Computed values

Q: What does LDA give for hexagonal SrLiAs (space group P6_3/mmc)?
A: The calculated band-gap energy is 1.0 eV.

Task: estimate the BEEF-vdW result for monoclinic Ca2AuCu3 (space group Cm).
Answer: calculated band-gap energy 0.0 eV

Q: What does HSE06 give for trigonal ScCrTeO6 (space group P-31c)?
A: The calculated band-gap energy is 4.1 eV.

Task: estimate the r²SCAN result for cubic FePdPt6 (space group Fm-3m).
Answer: calculated band-gap energy 0.0 eV

Task: estimate the HISS result for AuSn (space group Fm-3m).
Answer: calculated band-gap energy 0.0 eV
Experimentally, AuSn (B8_1, P63/mmc) has a band gap of 0 eV (a metal, no gap).

Q: What does HSE06 give for monoclinic K3LaCe2Se6 (space group C2/m)?
A: The calculated band-gap energy is 3.0 eV.

Q: What does r²SCAN give for Y13Mg2 (space group P-1)?
A: The calculated band-gap energy is 0.0 eV.

Q: What does r²SCAN+rVV10 give for Ba6Sb2PCl3 (space group C2/m)?
A: The calculated band-gap energy is 1.1 eV.

Q: What does GGA-PBEsol give for cubic ZrAuAl (space group F-43m) (biaxial ε_∥ = -1%, (001) plane)?
A: The calculated band-gap energy is 0.4 eV.

Q: What does evGW0@r²SCAN give for trigonal GaAs5Se6Te3 (space group P3m1) (biaxial ε_∥ = +1.5%, (0001) plane)?
A: The calculated band-gap energy is 0.5 eV.

Task: estimate the HISS result for Fe3B (space group I-42m).
Answer: calculated band-gap energy 0.0 eV

Q: What does HSE06 give for cubic perovskite strontium ferrate(IV) (space group Pm-3m) (UUD spin structure)?
A: The calculated band-gap energy is 0.0 eV.
In experiments on SrFeO3 (Pm-3m), the band gap is 0.0 eV (film, ellipsometry).

Task: estimate the HSE06 result for LuBO3 (space group Cmcm).
Answer: calculated band-gap energy 7.3 eV

Q: What does r²SCAN give for LaFeB4 (space group Pbam)?
A: The calculated band-gap energy is 0.0 eV.

Q: What does HSE06 give for alpha-quartz-type boron orthophosphate?
A: The calculated band-gap energy is 9.3 eV.

Task: estimate the WC result for tetragonal ordered Os4Al0.5Ga0.5 (space group P4/m) (1/1 superlattice).
Answer: calculated band-gap energy 0.0 eV

Q: What does HSE06 give for trigonal GaAlNP (space group P3m1) (-1.5% strain applied along the [11-20] axis)?
A: The calculated band-gap energy is 0.0 eV.

Task: estimate the r²SCAN result for tetragonal ScFeRh4Al2 (space group P4/mmm).
Answer: calculated band-gap energy 0.0 eV

Task: estimate the r²SCAN+rVV10 result for monoclinic SiS2 (silicon(IV) sulfide) (space group P2_1/c).
Answer: calculated band-gap energy 3.4 eV

Q: What does HSE06+D3(BJ) give for triclinic C24H12Cl4N4O2S8 (space group P-1) (external pressure of 1 GPa)?
A: The calculated band-gap energy is 0.0 eV.

Q: What does HSE06 give for monoclinic Sr2UCu2S5 (space group C2/m) (+4.5% shear, axes [001] and [010])?
A: The calculated band-gap energy is 1.5 eV.

Task: estimate the GGA-PBEsol result for CoAg (space group P4/nmm).
Answer: calculated band-gap energy 0.0 eV

Q: What does r²SCAN give for orthorhombic Sc2Pt3Si2 (space group Pbam)?
A: The calculated band-gap energy is 0.0 eV.

Q: What does r²SCAN give for orthorhombic YHfNi2Al4 (space group Amm2)?
A: The calculated band-gap energy is 0.0 eV.

Q: What does r²SCAN give for monoclinic LaFeZn11 (space group C2/m)?
A: The calculated band-gap energy is 0.0 eV.

Q: What does GW (G0W0 from r²SCAN) give for orthorhombic CaTiO3 (calcium titanium trioxide) (space group Cmcm)?
A: The calculated band-gap energy is 4.0 eV.
Measurements on CaTiO3 (Pnma) find a band gap of 3.6 eV (approximate).

Task: estimate the PBEsol+DMFT result for tetragonal CaMnRhP2 (space group I-4m2) (+1% strain applied along the [100] axis).
Answer: calculated band-gap energy 0.0 eV

Task: estimate the r²SCAN+U result for monoclinic FeSn2F6 (space group P2_1/c).
Answer: calculated band-gap energy 3.0 eV

Q: What does HSE06 give for monoclinic LiGeTaO5 (space group C2/c)?
A: The calculated band-gap energy is 5.5 eV.

Q: What does AM05 give for orthorhombic SrMn2Si2 (space group Fmmm)?
A: The calculated band-gap energy is 0.0 eV.

Q: What does GGA-PBEsol give for the (110) face of monoclinic Sr3In4Ge2 (space group C2/m) (12.9 Å thick film)?
A: The calculated band-gap energy is 0.0 eV.

Task: estimate the evGW0@r²SCAN result for triclinic ZnIn3AsSe4 (space group P1) (ordering with P1 symmetry, 50% of pairs unlike).
Answer: calculated band-gap energy 1.8 eV